Calculated properties

LiLuCo2B8 (No. 38) by PBEsol, quasi-harmonic to first order, at constant pressure, with the electrons' part, if any → heat capacity at constant pressure at 300 K by PBEsol 197 J/(mol K)
antifluorite Mg2Ge by PET-OMAD-S (machine-learned potential) → lowest optical phonon at the zone centre (negative if imaginary) 209.8 cm⁻¹, mean linear thermal expansion coefficient at 300 K 20.59 10⁻⁶/K, mean Grüneisen parameter at 300 K 1.677, heat capacity at constant pressure at 300 K 71.82 J/(mol K), entropy at 298.15 K 91.77 J/(mol K) [measured: linear thermal expansion coefficient = 15 10⁻⁶/K (300 K, quoted from Chung et al.), Grüneisen parameter = 1.46 (polycrystal, 295 K, macroscopic value from thermal expansion and calorimetry), heat capacity = 16.62 cal/(mol K) (298 K), standard entropy = 86.7 J/(mol K) (298 K)]
CdHgS2 (No. 115) by DFT (PBEsol) → lowest optical phonon at the zone centre (negative if imaginary) 34.01 cm⁻¹, mean linear thermal expansion coefficient at 300 K 3.013 10⁻⁶/K, mean Grüneisen parameter at 300 K 0.358, heat capacity at constant pressure at 300 K 93.32 J/(mol K), entropy at 298.15 K 160.16 J/(mol K)
face-centered cubic Pd by DFT (PBEsol) → mean linear thermal expansion coefficient at 300 K 10.29 10⁻⁶/K, mean Grüneisen parameter at 300 K 2.208, heat capacity at constant pressure at 300 K 25.60 J/(mol K), entropy at 298.15 K 35.88 J/(mol K) [measured: linear thermal expansion coefficient = 11.6 10⁻⁶/K (fcc, 293 to 373 K), Grüneisen parameter = 2.23 (derived from expansion, compressibility and heat capacity), heat capacity = 25.8 J/(mol K) (fcc, 273 K), standard entropy = 37 J/(mol K)]
TbAs (Fm-3m) by PBEsol, quasi-harmonic to first order, at constant pressure, with the electrons' part, if any → heat capacity at constant pressure at 300 K by PBEsol 48.8 J/(mol K)
RuO2 (P42/mnm) by PET-OMAD-S (machine-learned potential) → mean linear thermal expansion coefficient at 300 K 3.585 10⁻⁶/K, mean Grüneisen parameter at 300 K 0.957, heat capacity at constant pressure at 300 K 53.94 J/(mol K), entropy at 298.15 K 44.43 J/(mol K) [measured: linear thermal expansion coefficient = 3.6 10⁻⁶/K (polycrystal, 293 K), heat capacity = 56.5 J/(mol K) (298 K)]
BSb (No. 216) by PET-OMAD-S (machine-learned potential) → mean linear thermal expansion coefficient at 300 K 4.754 10⁻⁶/K, mean Grüneisen parameter at 300 K 0.806, heat capacity at constant pressure at 300 K 37.80 J/(mol K), entropy at 298.15 K 43.58 J/(mol K)
CsCl-type NiGa by DFT (PBEsol) → mean linear thermal expansion coefficient at 300 K 16.77 10⁻⁶/K, mean Grüneisen parameter at 300 K 2.647, heat capacity at constant pressure at 300 K 49.84 J/(mol K), entropy at 298.15 K 69.56 J/(mol K) [measured: linear thermal expansion coefficient = 15.7 10⁻⁶/K (293 K, provisional recommended values)]